Crystal & Space group & Method & Result & expt. \\
\hline
CaLaFeSbO$_{6}$ & P1 & r2SCAN+U & density 5.94 g/cm³; energy above competing phases 21 meV/atom & - \\
B2 Nd1 Ru2 & Fddd & r2SCAN & density 8.26 g/cm³; energy above competing phases -61 meV/atom; states at Fermi level 0.38 per eV per atom & - \\
EuOI & P4/nmm & rVV10 & density 6.511 g/cm³; mean distance to the nearest neighbour 2.701 Å; lattice constant a 4.033 Å; lattice constant c 9.246 Å; mean distance from the Eu site to its 4 nearest neighbours 2.324 Å & a = 3.993, c = 9.186 Å (diffraction) \\
NaPd$_{2}$PtGeSi & Imm2 & r2SCAN & density 8.66 g/cm³; energy above competing phases 4 meV/atom; cohesive energy 4.51 eV/atom; states at Fermi level 0.20 per eV per atom & - \\